Pt2HfAl [P63/mmc] | r2SCAN | bare Drude plasma energy: 4.30 eV | smallest eigenvalue of the unscreened plasma frequency tensor: 2.67 eV | energy of the lowest plasmon mode: 14.51 eV | solar absorptance αs (opaque): 53 % | daylight transmission at 10 nm thickness: 38 % | width of the hyperbolic frequency range: 0.25 eV
D022 niobium trialuminide, for T = 300 K | r2SCAN (remark: metallic, and in good metals electrons carry most of the heat; the lattice part leaves out scattering by electrons, so may be too high) | κL along a: 41 W/(m K) | κ_lat (b axis): 41 W/(m K) | c-axis lattice thermal conductivity: 20 W/(m K)
lithium nitrate [R-3c] | AM05 | calculated energy gap: 3.08 eV
MnAl3(20-21) surface [P-6m2] | r2SCAN | surface formation energy: 1.34 J/m²
orthorhombic V2B3(010) on orthorhombic Ta3I7(001) | r2SCAN+rVV10 with HSE06 band edges (remark: this method failed a lab check: a barrier's change between two metals on one substrate) | φBn: 0.51 eV | φBp: 0.74 eV
Y3Pd5 [P-62m] | r2SCAN | resistivity–mean free path product along the worst axis: 24.9 ×10⁻¹⁶ Ω m²
Ag2MgInTe4 [I-4] | r2SCAN+rVV10 | resistivity–mean free path product along the worst axis: 31.6 ×10⁻¹⁶ Ω m²
LaAgMgAl4 [P4/mmm], at the lattice parameters of LaAgMgIn4 | LDA | calculated energy gap: 0.00 eV
LiPuVF6 [P-31c] | r2SCAN+U shifted to the HSE06 gap | refractive index n (λ → ∞): 1.61 | optical dielectric constant: 2.59 | n at 589 nm: 1.70 | Δn(λ → ∞): 0.067 | birefringence at 589 nm: 0.137 | absorption threshold for vertical transitions at α = 1 μm⁻¹: 2.69 eV
Ca4MgTe5 [Immm], -1% isotropic strain within the (001) plane | r2SCAN | lowest zone-center optical phonon frequency (negative if imaginary): 37.33 1/cm | orientationally averaged electronic relative permittivity εr,∞: 6.229 | zero-frequency electronic refractive index (directional average): 2.496
PtBe2Al [Fm-3m] | r2SCAN | calculated energy gap: 0.00 eV
Li2MgSnS4 [Pmn21] | r2SCAN | shear modulus of elasticity: 17 GPa | modulus of elasticity in tension: 45 GPa
hexagonal diamond silicon | r2SCAN | magnetic moment per atom: 0.00 Bohr magnetons per atom
Na3Ba2CaP2Sb [Amm2] | PET-MAD-S 1.6 (machine-learned potential) | ΔHf: -1.00 eV/atom
Li7Mn5O12 [P-1] | HSE06 | calculated Eg (direct): 2.89 eV
monoclinic As2Te3(201)/cubic InP(110) interface | r2SCAN+rVV10 with HSE06 band edges | ΔEv (As2Te3 relative to InP): 0.20 eV | ΔEc (As2Te3 relative to InP): -0.52 eV
double perovskite calcium magnesium tungstate(001) surface, terminated by half a layer of Ca2O2, with 2 O beneath, from the bulk band edges | HSE06 | surface ionization energy: 5.67 eV
Li6CuB4O10 [P-1] | r2SCAN+U | local magnetic moment on Cu: 0.71 Bohr magnetons
GeTa2O6 [Cc], at 300 K | r2SCAN | a-axis lattice thermal conductivity of a single 100 nm grain: 2.4 W/(m K) | single-grain lattice thermal conductivity κl (b axis, 100 nm grain): 3.4 W/(m K) | phonon thermal conductivity in the c direction inside one 100 nm grain: 4.6 W/(m K)
ordered Ge0.5Si0.5C [R3m] | PBEsol | lowest zone-center optical phonon frequency (negative if imaginary): 163.2 1/cm | directionally averaged lattice thermal conductivity κL at 300 K: 188.1 W/(m K) | in-plane (⊥ c) lattice thermal conductivity at 300 K: 216.2 W/(m K) | lattice contribution to the c-axis thermal conductivity at 300 K: 131.9 W/(m K) | directionally averaged lattice thermal conductivity at 300 K without isotope scattering: 241.4 W/(m K)
Sr3Cu4Au2 [C2/m] | r2SCAN | average Bader charge of Sr: 1.39 e | average Bader charge of Cu: -0.47 e | average Bader charge of Au: -1.14 e
Na2Ag3OsO6 [C2/m] | r2SCAN | calculated energy gap: 0.14 eV
La2CN2O2 [P-3m1] | TM | ΔHf: -2.19 eV/atom
ZrS2 [P63mc], holes | HSE06 + spin-orbit coupling | (PF/τ)_max (300 K): 12 ×10¹⁰ W/(m K² s) | (PF/τ)_max (900 K): 56 ×10¹⁰ W/(m K² s)
GeV3O9 [Cc] | r2SCAN+U (remark: the magnetic order is undecided) | largest atomic magnetic moment: 0.57 Bohr magnetons | Js: 0.06 T | magnetic energy difference ΔE = E_other − EFM (lowest-energy other order): 1 meV per magnetic atom
ordered Ga0.5Al0.5Sb [R3m], 4 GPa | PET-OMAD-S (machine-learned potential) | volume per atom: 26.9 Å³ per atom
Co2GeS4 [Pnma] | r2SCAN | incompressibility: 92 GPa
ceria (cerium(IV) oxide) [Fm-3m] | r2SCAN | dω/dP of the highest-frequency phonon: 3.5 cm-1/GPa | Grüneisen parameter of the highest-frequency mode: 1.52 | γ_min for phonon modes with ω ≥ 50 cm-1: 1.52 | incompressibility: 192 GPa [observed: bulk modulus = 220 GPa (powder, high-pressure synchrotron X-ray diffraction)]
AgZnGaS3(010) surface [Cm], AgZnGaS3-terminated, with AgZnGaS3 beneath, from the bulk band edges | r2SCAN | surface ionization energy: 5.64 eV
Ta2Te3 [C2/m] | vdW-DF3-opt2 | magnetic moment per atom: 0.00 Bohr magnetons per atom
cubic Laves phase HfFe2 | r2SCAN | optical reflectivity R at 450 nm: 57 % | optical reflectivity R at 550 nm: 62 % | optical reflectivity R at 633 nm: 60 % | optical reflectivity R at 650 nm: 60 %
Mo3Co2Cu3 [R32] | PBEsol | volume per atom: 12.8 Å³ per atom